Calculated properties

Cu3CrS4 in #215 | r²SCAN | computed VBM–CBM gap 0.00 eV
Hf6RhAs2 in #189 | r²SCAN | computed VBM–CBM gap 0.00 eV
Ca2OTe in P4/nmm, at 600 K | r²SCAN | phonon frequency at which cumulative κ_lat reaches 50% of the total 63 cm^-1 | phonon frequency at which cumulative κ_lat reaches 90% of the total 256 cm^-1
Rb2ZnO2 in #139 | GGA-PBEsol | bulk modulus B0 29 GPa
α-Al2O3, magnesium atom occupying an aluminum lattice site complexed with a hydrogen interstitial (Mg_{Al}–H_{i}) | PBE0 | binding energy Eb (Mg_{Al}^+ + H_{i}^+ ⇌ (Mg_{Al}–H_{i})^2+, positive means attraction) 0.60 eV | binding energy Eb (Mg_{Al}^- + H_{i}^+ ⇌ (Mg_{Al}–H_{i})^0, positive means attraction) 0.75 eV | binding energy Eb (Mg_{Al}^- + H_{i}^- ⇌ (Mg_{Al}–H_{i})^2-, positive means attraction) -0.32 eV
BeBr2 in Ibam | r2SCAN+rVV10 | volume per atom 26.2 Å³ per atom; vs observed: volume 26.77 Å³/atom (diffraction)
PuSe2 in #129 | GGA-PBEsol | volume per atom 21.9 Å³ per atom
Y2CoSnO6 in #14 | HSE06+D3 | formation energy per atom -2.77 eV per atom